Computed values

We ran r²SCAN with HSE06 band edges on a Pb self-interstitial in aragonite-type PbCO3 (in the growth that favours it most) (remark: further charges may be stable) and found that its formation energy in the +4 charge state with the Fermi level at the valence band maximum is -3.34 eV, its formation energy in the +3 charge state with the Fermi level at the valence band maximum is -2.57 eV, its formation energy in the +2 charge state with the Fermi level at the valence band maximum is -2.67 eV, its formation energy in the +1 charge state with the Fermi level at the valence band maximum is 0.70 eV and its formation energy in the 0 charge state with the Fermi level at the valence band maximum is 3.76 eV.
We ran MACE-MPA-0 (machine-learned potential) on ZnHfO3 (Amm2) and found that its V/N is 18 Å³ per atom.
When VF3 (Pm-3m) (spins 90° spiral) is calculated with GGA-PBEsol, the net magnetization is 0.0 μB per atom.
When BaAu2S2 (I4_1/amd) is calculated with PBEsol, with HSE06's band energies, the electron weighted mobility μ_w (mobility × DOS mass^(3/2)) is 32 cm²/(V s) and the electron mobility along the c axis is 52 cm²/(V s).
When substitutional Cd on the Hg site in MgHgZnTe3 (Cm) (1 in 6) is calculated with GGA-PBEsol, the energy of substitution is -0.5 eV.
When MgHg2SSe2 (P3m1) is calculated with GGA-PBEsol, the E_f is -0.5 eV/atom.
When Ca2CoZrO6 (P2_1/c) is calculated with r²SCAN+U (remark: without LO-TO splitting), the highest Γ-point phonon frequency is 765 cm-1.
We ran r²SCAN on Ta2FePd (P4/mmm) and found that its calculated band gap is 0.0 eV.
When ZrAlGe (Cmcm) is calculated with GGA-PBEsol, the V/N is 18 Å³ per atom.
When Y2PtCuGa4 (Amm2) is calculated with r²SCAN, the free-carrier plasma energy without interband screening is 3.39 eV, the minimum Drude plasma frequency over polarization directions is 2.67 eV, the lowest volume plasmon energy E_p is 14.27 eV, the solar absorptance α_s (opaque) is 45 %, the luminous transmittance of a 10 nm thick film is 22 % and the hyperbolic window width is 0.00 eV.
When HfVAl (Imma) is calculated with r²SCAN, the average net Bader charge per Hf atom is 0.97 e, the average net Bader charge per V atom is -0.20 e and the average net Bader charge per Al atom is -0.77 e.
We ran r²SCAN on Au6Zn8Ge (R-3) and found that its resistivity × MFP, worst axis is 22.2 ×10⁻¹⁶ Ω m².
When holes in Li2PdF6 (P42/mnm) is calculated with HSE06+SOC (remark: The holes are so heavy that they may hop rather than move in bands, which the calculation assumes), the thermoelectric power at 900 K and a carrier density of 1e+18 cm⁻³ is 855 uV/K, the thermoelectric power at 900 K and a carrier density of 1e+19 cm⁻³ is 656 uV/K, the thermoelectric power at 900 K and a carrier density of 1e+20 cm⁻³ is 458 uV/K and the thermoelectric power at 900 K and a carrier density of 1e+21 cm⁻³ is 258 uV/K.
We ran r²SCAN with HSE06 band edges on substitutional N on the O site in SrWO4 (P4/nbm) (in the growth that favours it most) (remark: further charges may be stable) and found that its formation energy in the +3 charge state with the Fermi level at the valence band maximum is -1.93 eV, its formation energy in the +2 charge state with the Fermi level at the valence band maximum is -1.01 eV, its formation energy in the 0 charge state with the Fermi level at the valence band maximum is 2.24 eV and its formation energy in the -1 charge state with the Fermi level at the valence band maximum is 4.91 eV.
We ran r²SCAN on CsNaGeF6 (Pbcm) and found that its ΔE(VB1–VB2) is 0.00 eV.
We ran HSE06+SOC on electrons in Ba2Ge5N8 (Pmn21) and found that its thermoelectric power at 600 K and a carrier density of 1e+18 cm⁻³ is -427 uV/K, its thermoelectric power at 600 K and a carrier density of 1e+19 cm⁻³ is -235 uV/K and its thermoelectric power at 600 K and a carrier density of 1e+20 cm⁻³ is -84 uV/K.
We ran r²SCAN on La4In2S (C2/m) and found that its average net Bader charge per La atom is 1.17 e, its average net Bader charge per In atom is -1.55 e and its average net Bader charge per S atom is -1.58 e.
When Ba2CaAu4Sn3 (P-4m2) is calculated with r²SCAN, the magnitude of the Ca quadrupole coupling constant is 3.61 MHz and the highest Ca NQR frequency is 0.774 MHz.
When TiNiO3 (R3c) is calculated with HSE (remark: not the ground state), the net magnetization is 0.4 μB per atom. Experimentally, TiNiO3 (R-3) has a saturation moment per atom of 0.446 μB (in a saturating field, 1.5 K, pulsed-field magnetisation).
We ran r²SCAN on ScNbNi2Sn2 (R3m) and found that its frequency of the strongest Raman-active phonon is 226 cm-1, its area percentage of the strongest Raman peak is 47, its Raman efficiency dS/dΩ of the most intense line is 16000 ×10⁻⁹ per cm per sr, its total Raman scattering efficiency is 34000 ×10⁻⁹ per cm per sr and its mean optical dielectric constant is 20.89.
When K2SrNb6Cl18 (R-3) is calculated with r²SCAN, the m_e* is 22.00 m₀.
When CoMnTe (F-43m) is calculated with r²SCAN, the free-carrier plasma energy without interband screening is 3.87 eV, the lowest volume plasmon energy E_p is 19.34 eV, the solar absorptance α_s (opaque) is 56 %, the luminous transmittance of a 10 nm thick film is 27 % and the ⟨ε_2^inter⟩ (800–2500 nm) is 5.6.
We ran r²SCAN with HSE06 band edges on a F self-interstitial in LaSeF (P6_3/mmc) and found that its acceptor level (0/−1) above E_v is 0.92 eV and its acceptor level (0/−1) below E_c is 1.71 eV.
When the (001) surface of SmMoO4F (P21/c) (ending in O over F (out of OF), O (out of OF) and Mo) is calculated with r²SCAN, the surface energy is 0.7 J/m^2.
When Ag2Au9Zn (P4/mmm) is calculated with r²SCAN, the nearest-neighbour spacing d(Au–Au) is 2.84 Å, the d_NN(Au–Zn) is 2.84 Å and the d_NN(Ag–Au) is 2.90 Å.
When the cubic Cu3NbS4 (110)/cubic BN (110) interface is calculated with r²SCAN+rVV10 with HSE06 band edges, the valence band step from the substrate to the film is 1.61 eV and the conduction band step from the substrate to the film is -1.60 eV.
We ran r²SCAN+rVV10 on P-3m1 Ag2F(10-10) on Pnma MoO3(100) and found that its minimum distance across the interface d_min is 2.29 Å and its interfacial dipole is -1.68 eV.
We ran r²SCAN+rVV10 on Sc3InGaN5 (Imm2) and found that its hole effective mass (harmonic mean over directions) is 0.520 m₀.
When the CdS (000-1)/NiAs interface is calculated with r²SCAN with HSE06 band edges (remark: this method failed a lab check: a barrier's change between two contacts on one III–V crystal; this method failed a lab check: a barrier's change between two nitrides or other such compounds on Si or Ge), the electron barrier height is 0.48 eV and the hole barrier height is 1.68 eV.
When LaPdIn2Si (Imm2) is calculated with PET-OMat-S (machine-learned potential), the E_f is -0.5 eV/atom.
When LaNiIn2 (Cmcm) is calculated with r²SCAN, the C44 is 30.4 GPa, the C55 is 63.5 GPa and the C66 is 22.4 GPa.
When RbLaTeBr2 (Cmcm) is calculated with r²SCAN+rVV10, the conduction-band effective mass along a is 0.28 m₀ and the m_e* along c is 0.29 m₀.